Compound & Symmetry & System & Method & Remark & Result & measured \\
\hline
DyTlP2Se6 & P2_1 & - & HSE06 hybrid DFT & 4f levels left out & calculated band gap 2.06 eV & band gap = 2.03 eV (powder, diffuse reflectance) \\
CoRu3B6 & P3m1 & spin-orbit: if heavy & linear response in r²SCAN & - & electron-phonon coupling λ in r2SCAN, with any correction for spin-orbit coupling 0.23 & - \\
AgAu2Bi2 & P4/mbm & - & r2SCAN meta-GGA & - & mean Bader basin volume (Ag) 20.6 Å³; mean Bader basin volume (Au) 22.6 Å³; mean Bader basin volume (Bi) 25.4 Å³ & - \\
In2PSb & R3m & - & PET-MAD-S 1.6 (machine-learned potential) & - & lowest optical phonon at the zone centre (negative if imaginary) 30.38 cm⁻¹ & - \\
Pb2Cl5F & I4mm & - & vdW-DF & doubtful: it relaxed to a cell whose proportions differ from the given one's by over 8% & mean electron mass 0.88 electron masses & - \\
ThRh3(111) deposited on ZrS2(0001) & - & - & r²SCAN+rVV10 with HSE06 band edges & this method failed a lab check: a barrier's change between two metals on one substrate & electron barrier 0.24 eV; hole barrier 1.43 eV & - \\
ZB indium(III) arsenide & - & interstitial zinc (Zn_i), Δμ at the growth limit of lowest defect ΔH_f & r²SCAN+rVV10 with HSE06 band edges & - & formation energy with Fermi level in mid gap 0.81 eV & - \\
Mg14ZrSn & Amm2 & - & r2SCAN meta-GGA & - & states at the Fermi level per eV per atom of its element (Zr 4d) 1.63; states at the Fermi level per eV per atom of its element (Sn 5s) 0.033; states at the Fermi level per eV per atom of its element (Sn 5p) 0.26 & - \\
Rb2Cs2TeSe & P4mm & - & r²SCAN+rVV10 & - & hole mass (in the ab plane) 4.2 m_e; hole mass (along c) 4.4 m_e & - \\
yttrium copper oxide (YCu2O4) & I4_1/a & (1 0 1)-oriented surface, O-terminated, with O and 3 Cu beneath & r2SCAN meta-GGA & - & work function 6.51 eV & - \\
BaY6Si3B6O24F2 & P3m1 & - & r2SCAN meta-GGA & - & highest polar longitudinal frequency 1240 cm-1 & - \\
Cd3Te2Se & Cc & - & r²SCAN+rVV10 and r²SCAN & - & electron Frohlich coupling 0.313; electron polaron binding 6.9 meV; electron polaron mass 0.094 m_e; hole Frohlich coupling 0.705; hole polaron binding 16 meV; mean longitudinal polar phonon 22 meV & - \\